Reported measurements

- LiV2O5 (Pnma, Z = 4, diffraction): volume of the unit cell (experimental) 373 Å³